## SnGaTe (No. 166)
r2SCAN+rVV10 results
shear modulus of elasticity: 15.9 GPa
Young's modulus E: 40.2 GPa
Poisson ratio (ν): 0.26
crystal density: 5.44 g cm⁻³
bulk modulus: 27.0 GPa
Ranganathan–Ostoja-Starzewski anisotropy index: 0.57

## Ga4AuPd2 (No. 12)
r2SCAN results
partial DOS of Pd 4d states at E_F per eV and Pd atom: 0.17
partial DOS of Au 5d states at E_F per eV and Au atom: 0.072
partial DOS of Ga 4s states at E_F per eV and Ga atom: 0.077
partial DOS of Ga 4p states at E_F per eV and Ga atom: 0.35

## Sc4S (No. 166)
r2SCAN results
ρλ along the worst axis: 64.3 ×10⁻¹⁶ Ω m²

## TiLiRbCl6 (No. 149)
r2SCAN+rVV10 shifted to the HSE06 gap results
refractive index extrapolated to infinite wavelength: 1.80
ε_inf: 3.25
n at 589 nm: 1.87
long-wavelength Δn: 0.014
optical birefringence at 589 nm: 0.023
V_d: 14

## AlGa2AgLa (No. 119)
PBEsol results
theoretical E_g: 0.00 eV

## InFeCu2S4 (No. 121), temperature: 300 K
r2SCAN results
frequency ω at which the normalized cumulative κ_L reaches 50%: 40 cm^-1
frequency ω at which the normalized cumulative κ_L reaches 90%: 66 cm^-1

## Ca8PN4 (No. 216)
r2SCAN results
bulk modulus B: 52 GPa

## Zn3Hg2MgS6 (No. 156), at p = 0.5 GPa
HSE06 results
theoretical minimum vertical band gap: 1.858 eV

## Y6Ge2SiSe3 (No. 12)
r2SCAN+rVV10 results
bulk modulus B: 72 GPa

## a-Se79As11Sb10
r2SCAN+rVV10 results
remark: a learned potential made the glass
static dielectric constant ε_0: 14.4

## Sb4As3 (R-3m)
r2SCAN+rVV10 results
average QTAIM charge of Sb: 0.27 e
average QTAIM charge of As: -0.36 e

## CuMn4AlSe8 (F-43m)
r2SCAN + SOC results
spin-only saturation magnetization μ₀M_s: 0.63 T

## CaSi/β-Ga2O3(100) interface
r2SCAN with HSE06 band edges results
remark: this method failed its lab check
electron barrier height: -0.02 eV
hole barrier height: 4.21 eV

## cadmium(II) sulfide (CdS) (No. 160), (11-20) slab, 4.1 Å slab
LDA results
surface IP: 6.24 eV
experiment: CdS (P63mc): surface ionisation energy = 7.26 eV (photoemission)

## Y2LuLaO6 (No. 6), uniaxially strained by +0.5% along [100]
r2SCAN results
volume per atom: 14.1 Å^3/atom

## dolomite-type MgSnB2O6
HSE06 results
theoretical E_g: 5.92 eV

## C9H10AgNO2 (No. 4)
r2SCAN+rVV10 results
EFG V_zz (Ag): -22.4 ×10²¹ V/m²
(V_xx − V_yy)/V_zz at the Ag site: 0.20
EFG V_zz (N): -5.31 ×10²¹ V/m²
(V_xx − V_yy)/V_zz at the N site: 0.55
N NQCC (absolute value): 2.62 MHz
frequency of the uppermost N NQR line: 2.33 MHz

## GaNi4Mn3 (No. 123)
r2SCAN results
crystal density: 7.90 g cm⁻³
decomposition energy (negative if stable): 32 meV atom⁻¹
energy of cohesion: 4.20 eV atom⁻¹
Fermi-level density of states: 0.47 per eV per atom

## In2Rh3Hf2 (No. 166)
r2SCAN results
partial DOS of Hf 5d states at E_F per eV and Hf atom: 0.23
partial DOS of Rh 4d states at E_F per eV and Rh atom: 0.20
partial DOS of In 5s states at E_F per eV and In atom: 0.022
partial DOS of In 5p states at E_F per eV and In atom: 0.21

## Ca2Ge7O16 (P-4b2), Ge on Ca's site
r2SCAN with HSE06 band edges results
remark: further charges may be stable
0–0 transition energy for electron capture starting from charge state +1: 2.89 eV
reorganization energy for electron capture by the q = +1 defect: 1.23 eV
average phonon energy ⟨ħω⟩ for electron trapping at a defect of charge +1: 59 meV
classical electron capture barrier for charge state +1: 0.56 eV
PL peak position for radiative electron capture by the +1 charge state: 1.66 eV
full width at half maximum of the emission band at 300 K for electron capture at charge +1: 0.70 eV

## Ru2Gd5O12 (No. 12)
r2SCAN results
Curie-Weiss temperature θ_CW: 0.11 K

## Pt9Ti2Zr (No. 123), tantalum on the titanium site, 1 of 4 replaced
PBEsol results
substitution energy: 1.09 eV

## InCuF5 (No. 15)
r2SCAN+U results
E_above_hull: 30 meV atom⁻¹
crystal density: 4.86 g cm⁻³

## Ga9Ru5La2 (No. 139)
r2SCAN results
remark: metallic, and in good metals electrons carry most of the heat
Wiedemann–Franz electronic thermal conductivity at 300 K: 15 W/mK
ratio of bulk modulus to shear modulus: 1.78
longitudinal speed of sound: 5.28 km s⁻¹
transverse acoustic velocity: 2.99 km s⁻¹
v_m: 3.33 km s⁻¹
Debye temperature: 388 K
minimal lattice thermal conductivity (k_min): 0.96 W/mK

## Ta4Ba4O11 (No. 123)
r2SCAN+DMFT at 600 K results
smaller of the magnetic-ion shares of the valence and conduction band edge states in DMFT, taken as 0 when no gap exists or a wide band sets it: 0.00 %

## ZrIr5 (Cmmm)
r2SCAN results
real permittivity ε′ at 633 nm: -5.5
imaginary permittivity ε″ at 633 nm: 37

## Zn6Ag6Mg (No. 71)
r2SCAN results
interband ε_2 at 3 eV: 7.4
interband ε_2 at 5 eV: 3.1

## MnFr2I5Cl (No. 107)
PBEsol results
volume per atom: 39.1 Å^3/atom

## CrICl2 (No. 12)
r2SCAN + SOC results
Cr orbital magnetic moment (spin quantization axis along b): 0.006 μB

## Cd4OS3 (No. 215)
a model fitted to full electron-phonon transport (PBEsol, on bands fitted to HSE06's, with spin-orbit coupling) results
optimal orientation-averaged p-type S²σ from a model fitted to full e-ph matrix elements: 12 μW/(cm K²)

## Sb(0001) coating on tungsten carbide-structured MoC(10−10)
r2SCAN+rVV10 results
work of separation (WoS): 1.06 J/m²
W_adh (upper limit 2 × metal surface energy): 0.60 J/m²
Young's contact angle: 0 °
vertical distance across the interface: 1.98 Å

## In2ScY2 (No. 71)
r2SCAN results
energy width ΔE of the hyperbolic window: 0.00 eV
⟨ε_2^inter⟩ (800–2500 nm): 25